Formula & Space group & System & observed & Functional & Result \\
\hline
TaWN & P4/nmm & - & - & PET-OMAD-S (machine-learned potential) & c44 151.9 GPa; Poisson's ratio (Hill) 0.283; polycrystalline longitudinal sound velocity 5.608 km/s; transverse wave speed c_T in a polycrystalline solid 3.084 km/s; θ_D from the mean sound velocity 443.7 K \\
AlBP2 & R3m & - & - & PET-OMAD-S (machine-learned potential) & c44 59.64 GPa; Poisson's ratio (Hill) 0.247; estimated Vickers hardness (empirical correlation) 9.564 GPa; polycrystalline longitudinal sound velocity 8.479 km/s; transverse wave speed c_T in a polycrystalline solid 4.913 km/s; θ_D from the mean sound velocity 647.2 K \\
Heusler HfNi2Al & Fm-3m & - & Debye temperature 287 K (calorimetric, low-temperature specific heat) & DFT (LDA) & c44 50.64 GPa; Poisson's ratio (Hill) 0.379; polycrystalline longitudinal sound velocity 5.022 km/s; transverse wave speed c_T in a polycrystalline solid 2.218 km/s; θ_D from the mean sound velocity 315.0 K \\
magnesite (MgCO3) & R-3c & - & C44 58.4 GPa (Brillouin scattering), Poisson's ratio 0.251 (calcite type, 298 K, Hill average from measured single-crystal stiffnesses, ultrasonic pulse), longitudinal speed of sound 8.2 km/s (magnesite), transverse speed of sound 4.75 km/s (magnesite), Debye temperature 746.8 K (single crystal, 298 K, from elastic constants, Hill average from single-crystal elastic constants, ultrasonic pulse) & DFT-PBEsol & c44 56.17 GPa; maximum zone-centre vibrational frequency of the computational cell 1448 1/cm; Poisson's ratio (Hill) 0.253; polycrystalline longitudinal sound velocity 8.214 km/s; transverse wave speed c_T in a polycrystalline solid 4.724 km/s; θ_D from the mean sound velocity 743.2 K \\
CdHgTe2 & R3m & - & - & DFT-PBEsol & c44 12.19 GPa; Poisson's ratio (Hill) 0.348; polycrystalline longitudinal sound velocity 2.973 km/s; transverse wave speed c_T in a polycrystalline solid 1.434 km/s; θ_D from the mean sound velocity 147.5 K \\
chalcopyrite GaAlAs2 & I-42d & - & - & PET-OMAD-S (machine-learned potential) & c44 48.45 GPa; Poisson's ratio (Hill) 0.263; estimated Vickers hardness (empirical correlation) 5.559 GPa; polycrystalline longitudinal sound velocity 5.052 km/s; transverse wave speed c_T in a polycrystalline solid 2.866 km/s; θ_D from the mean sound velocity 334.4 K \\
CaGe2 & P-3m1 & - & - & DFT-PBEsol & c44 38.11 GPa; Poisson's ratio (Hill) 0.275; polycrystalline longitudinal sound velocity 4.484 km/s; transverse wave speed c_T in a polycrystalline solid 2.500 km/s; θ_D from the mean sound velocity 293.4 K \\
B2 RuAl & - & at 6 gigapascals & RuAl (Pm-3m) at ambient pressure: Poisson's ratio 0.28 (polycrystal, experimental column of Table 8) & DFT-PBEsol & c44 150.0 GPa; Poisson's ratio (Hill) 0.281; polycrystalline longitudinal sound velocity 7.080 km/s; transverse wave speed c_T in a polycrystalline solid 3.909 km/s; θ_D from the mean sound velocity 553.9 K \\